Simulation summary

compound	symmetry	case	experiment	theory	result
Mg4IrPtSi2	P-6m2	constrained to the Mg4IrPtAl2 lattice	-	r²SCAN	resistivity ρ at 300 K 10.3 μΩ cm
LaAgO2	R-3m	-	-	r²SCAN + SOC	valence-band spin splitting 0.00 meV; valence-band linear Rashba/Dresselhaus spin-splitting coefficient 0.00 eV Å; spin-orbit-induced spin splitting in the conduction band 0.00 meV; conduction-band spin-splitting constant α 0.00 eV Å
fayalite (iron(II) orthosilicate)	-	-	volume 10.94 Å³/atom (153 K, diffraction)	LAK	mean atomic volume 11.2 A^3/atom
orthorhombic lunar caustic	-	-	-	r²SCAN	hole effective mass along the c axis 2.1 mₑ; m_h* along b 3.3 mₑ; effective hole mass parallel to a 3.7 mₑ